formula; space group; system; theory; remark; result; expt.
Y2Hf4C3N3; No. 10; -; rMS-RPBEl; -; density of states within about 0.4 eV of the Fermi level 0.158 states/eV per atom; -
PbSe (110) on a BaNb2O6 (010) substrate; -; -; r²SCAN+rVV10 with HSE06 band edges; -; valence offset (film less substrate) 3.31 eV; -
amorphous Al70Mg30 oxynitride with 9% N; -; -; r²SCAN+rVV10; a learned potential made the glass; "density 3.006 g/cm³; Young's modulus 142.860 GPa; mean coordination of the cations 4.419; mean bond length 1.874 Å; formation energy -2.958 eV/atom"; -
SrCoO6I; P312; on the lattice of SrRhO6I; DFT-r2SCAN; -; lowest optical phonon at the zone centre (negative if imaginary) 115.7 cm⁻¹; -
AlBrF4; No. 14; -; DFT-r2SCAN; -; "density 3.48 g/cm³; energy above competing phases 100 meV/atom; cohesive energy 4.09 eV/atom"; -
ZrCo2SiB; No. 107; -; DFT-r2SCAN; -; "shear modulus 142 GPa; Young's modulus 351 GPa; Poisson ratio 0.24; density 7.04 g/cm³; hydrostatic bulk modulus 220 GPa; universal anisotropy index 0.26"; -
MnNb3S6; No. 182; -; DFT-r2SCAN; -; "rms displacement along one axis at 298 K (Mn) 0.092 Å; rms displacement along one axis at 298 K (Nb) 0.066 Å; rms displacement along one axis at 298 K (S) 0.074 Å"; -
LiCa4AlAs4; No. 4; -; DFT-r2SCAN; -; formation energy -1.26 eV per atom; -
C4H10N8NiS2; No. 15; -; r²SCAN+rVV10; -; "bulk over shear modulus 2.15; longitudinal sound speed 4.51 km/s; transverse sound speed 2.41 km/s; mean sound speed 2.69 km/s; Debye temperature 379 K; minimum lattice thermal conductivity 1.2 W/(m K)"; -
ScWCr; No. 74; -; DFT-r2SCAN; -; resistivity times mean free path along worst axis 43.6 ×10⁻¹⁶ Ω m²; -
VFe6Sn; No. 123; -; DFT-r2SCAN; -; formation energy 0.01 eV per atom; -
ZnTiO3; No. 36; -; DFT-r2SCAN; -; "band gap's slope at 300 K -0.88 meV/K; band gap's zero point shift -619 meV; band gap's shift at 300 K -772 meV; band gap's change from 0 to 300 K -153 meV; mean electronic permittivity 5.50"; -
YAl7N8; No. 8; neutral Y monovacancy (V_Y), yttrium chemical potential at its upper limit; DFT-r2SCAN; -; formation energy 7.46 eV; -
Sr3GeO5; P4/ncc; -; DFT-HSE06; -; calculated band gap 4.58 eV; -
Mg5LaAg4; P4/mmm; neutral Ag vacancy (site 2 of 2), 40-atom cell, from the pure elements; DFT-r2SCAN; -; formation energy 0.81 eV; -
B1 RbCl; -; -; AM05; without LO-TO splitting; highest zone-center phonon frequency 99 cm⁻¹; RbCl (Fm-3m): highest zone-centre phonon = 118 cm⁻¹ (film, far-infrared transmission)